According to r2SCAN meta-GGA, the (0001) face of rhombohedral dichromium triselenide (terminated by a half layer of Cr over 3 Se) has a local magnetic moment of the topmost Cr atoms of 3.37 μB.
According to r2SCAN+rVV10 with HSE06 band edges, C_Sb in Ga2AlSb3 in I-4m2 (site 4f at 0 0.5 0.58, in the growth that favours it most) has a formation energy in the 0 charge state with the Fermi level at the valence band maximum of 2.66 eV and a formation energy in the -1 charge state with the Fermi level at the valence band maximum of 2.68 eV.
At the r2SCAN meta-GGA level, MgZnC in P4/nmm (3 + 3 superlattice) shows a mean atomic volume of 12.3 Å³ per atom.
At the LDA against the same mixture relaxed again level, CrAl3C3 in P63/mmc (compare: mixture) shows a LDA energy relative to the mixture of competing phases of 90 meV/atom.
According to HSE06+D3, aluminum monotelluride in P6_3/mmc has a total magnetic moment per atom of 0.00 μB per atom.
At the r2SCAN meta-GGA level, Y4GaSnO in Cmcm shows a total spin moment (SOC included) of 0.74 μB per formula unit.
At the r2SCAN meta-GGA level, BaAlBO4 in Cm shows a maximum phonon frequency of 1068 cm⁻¹ and a frequency of the highest longitudinal optical (LO) mode at the Γ point of 1058 cm⁻¹.
According to r2SCAN meta-GGA, AuSbO3 in C2/m (at 600 K) has a median free path of the heat carriers of 24 nm, a v_median of heat-carrying phonons of 2.4 km s⁻¹ and a median lifetime of heat-carrying phonons of 11 ps.
According to r2SCAN+rVV10, a Cu3TaTe4(110) (P-43m)/InAs(110) (F-43m) stack has a shortest nearest-neighbor distance across the interface of 2.31 Å.
At the r2SCAN+rVV10 level, C7H6F2 in P2_1/c shows an E_form of -0.34 eV/atom.
According to HSE06 hybrid DFT, FeSn2(BO3)2 in C2/m has a maximum absolute site-projected moment within Fe spheres of 3.46 μB.
According to DFT (PBEsol), Ba2MgInZn2Ga4 in C222 has a min. optical phonon freq. at Γ (imag. as negative) of 50.58 cm⁻¹.
At the PET-MAD-S 1.6 (machine-learned potential) level, BaSrAg in I4mm shows a min. optical phonon freq. at Γ (imag. as negative) of 52.40 cm⁻¹.
According to PET-OMat-S (machine-learned potential), Ge7S2Se2Te3 in R-3m has a min. optical phonon freq. at Γ (imag. as negative) of -122.3 cm⁻¹.
According to r2SCAN meta-GGA, Zr2NiZn in P4/mmm has a CIE L* of 76, a CIELAB a* of 0.00, a b* (CIELAB color) of 4 and a C*_ab of 4.
According to r2SCAN meta-GGA, KLi2As in Pmmn has an rms vibrational amplitude of K in the a direction at 298 K of 0.181 Å, an rms displacement u_rms of K along [010] at T = 298 K of 0.168 Å, an rms vibrational amplitude of potassium in the c direction at 298 K of 0.152 Å, an rms vibrational amplitude of Li in the a direction at 298 K of 0.123 Å, an rms displacement u_rms of Li along [010] at T = 298 K of 0.145 Å and an rms vibrational amplitude of lithium in the c direction at 298 K of 0.160 Å.
At the r2SCAN+rVV10 level, germanium(IV) bromide in P-43m shows a mean atomic volume of 34.5 Å³ per atom. In the lab, GeBr4 (P21/c) shows a volume of 34.68 Å³/atom (93 K, diffraction).
At the r2SCAN meta-GGA level, Li4FeH6 in R-3c shows a r2SCAN gap without SOC of 2.02 eV.
According to HSE06 hybrid DFT, As_Ga in non-crystalline indium-gallium-zinc-oxygen (14.3 at.% In, 14.3 at.% Ga, 14.3 at.% Zn and 57.1 at.% O) (mean over sites) (remark: this method failed its lab check; a learned potential made the glass) has an effective correlation energy U_eff at q = +1 of -1.42 eV.
At the r2SCAN+U level, Na2Mn3Cl8 in R-3m shows an E_above_hull of 1 meV/atom and a crystallographic density D_x of 2.61 g/cm3.
At the r2SCAN meta-GGA level, Lu2SSe2 in Immm shows a unit cell dimension a of 3.890 Å, a b-axis length of 5.567 Å, a c-axis length of 12.02 Å, a crystallographic density D_x of 6.891 g/cm3, an average distance from each atom to its closest neighbor of 2.737 Å and a shortest Lu–neighbor distance in the first coordination shell of 2.706 Å.
At the HSE06 hybrid DFT level, KLiPa2Se5 in I4/mcm shows a calculated smallest valence-to-conduction band separation at the same k-point of 0.75 eV.
At the DFT (PBEsol) level, KMg4SbBi2 in P4/mmm shows a mean atomic volume of 30.7 Å³ per atom.
According to r2SCAN+U, ZnNi4O8 in R-3m has a m_e* (∥ ab) of 1.1 m_0 and an electron effective mass along the c axis of 1.7 m_0.
According to SevenNet-l3i5 (machine-learned potential), Sr2MnO4 in I4/mmm (+2.4% biaxial strain in the (100) plane) (remark: not the ground state) has a min. optical phonon freq. at Γ (imag. as negative) of 103.4 cm⁻¹.
According to PET-OMat-S+D3(BJ) (machine-learned potential), Te4As3PI4 in P3m1 (+2.4% uniaxial strain along [1-100]) has a min. optical phonon freq. at Γ (imag. as negative) of 54.83 cm⁻¹.
At the PET-OMat-S (machine-learned potential) level, SrRuSi3 in I4mm shows a min. optical phonon freq. at Γ (imag. as negative) of 138.0 cm⁻¹.
According to r2SCAN+U, CdNiPuO6 in C2/c has a mean atomic volume of 12.5 Å³ per atom.
At the HSE06 hybrid DFT level, Mn2VO4 in P1 shows a calculated smallest valence-to-conduction band separation at the same k-point of 1.22 eV.
At the r2SCAN meta-GGA level, CuPt-ordered Ga2AsP shows a mean atomic volume of 21.5 Å³ per atom.
At the HSE06 hybrid DFT level, KTaO3 in Pnma (at 3 GPa) shows a calculated E_g (direct) of 3.428 eV and a hole effective mass (harmonic mean over directions) of 1.715 m_0. When KTaO3 (Pm-3m) at ambient pressure is measured, the smallest direct gap is 4.35 eV (single crystal, spectroscopic ellipsometry).
At the r2SCAN+rVV10 level, non-crystalline aluminum silicon oxynitride (Al0.56Si0.44O1.067N0.436) (remark: a learned potential made the glass; this method failed its lab check; its conductivities tend to be low) shows an Allen–Feldman thermal conductivity κ_AF at T = 600 K of 1.57 W/(m K).